compound & method & unit-cell volume [Å³] \\
\hline
AgAsO3 (Pca21, 120 atoms per cell, diffraction) & experiment & 1628 \\
Nd2CuO4 (tetragonal, I4/mmm, 14 atoms per cell) & experiment & 188.6 \\
AlP3O9 (P-3c1, 78 atoms per cell, 293 K, diffraction) & experiment & 951.8 \\
K2PtC2 (P-3m1, 5 atoms per cell, 4 K, neutron powder diffraction) & experiment & 117.5 \\
AgLa (CsCl type, Pm-3m, Z = 1, 298 K) & experiment & 54.01 \\
VC (B1, Fm-3m, Z = 4) & experiment & 72.51 \\
Ce4B2N5 (C2/m, 22 atoms per cell, diffraction) & experiment & 308.1 \\
PrScO3 (Pnma, Z = 4, diffraction) & experiment & 260.1 \\
PrCu2Ge2 (CeAl2Ga2 type, I4/mmm, 10 atoms per cell) & experiment & 176.1 \\
Zr2Rh (CuAl2 type, I4/mcm, Z = 4) & experiment & 236.4 \\
Mn(OH)2 (P-3m1, 5 atoms per cell) & experiment & 45.14 \\
ScAg4 (I4/m, Z = 2, diffraction) & experiment & 175.8 \\
KZn13 (NaZn13 type, Fm-3c, Z = 8) & experiment & 1897 \\
H16PbC4Br4N2O2 (Pbcn, Z = 4, 293 K, diffraction) & experiment & 1458 \\
CsMgPH12O10 (F-43m, Z = 4, 295 K, diffraction) & experiment & 1009 \\
AuIn2 (fluorite, Fm-3m, 12 atoms per cell, 298 K) & experiment & 277.2 \\